Within PBEsol, Li1 Po3 Sr1 (Cmcm) is found to have a volume of 31.8 Å³/atom.
fluorite-type niobium dihydride (Fm-3m) was studied in PBEsol, where its volume equals 7.7 Å³/atom. Experimentally, it has a volume of 7.92 Å³/atom (diffraction).
N4 Sc3 U1 (I4/mmm) was studied in r²SCAN, where its volume equals 12.3 Å³/atom.
La3 Lu1 S4 (Pm-3m) was studied in PET-OMat-S (machine-learned potential), where its volume equals 24.1 Å³/atom.
Within PBE, platinum (Pt) ((001)-plane biaxial strain: -1.2%) is found to have a volume of 15.5 Å³/atom. Experimentally, unstrained Pt (Fm-3m) has a volume of 15.08 Å³/atom (diffraction).
Au1 F7 Ir1 (Imma) was studied in PBE, where its volume equals 21.9 Å³/atom.
tetragonal Ba-122 was studied in PBE, where its volume equals 20.4 Å³/atom. Experiment gives it a volume of 20.43 Å³/atom (293 K, diffraction).
Ca1 Eu1 P2 (P-62m) was studied in r2SCAN+rVV10, where its volume equals 24.7 Å³/atom.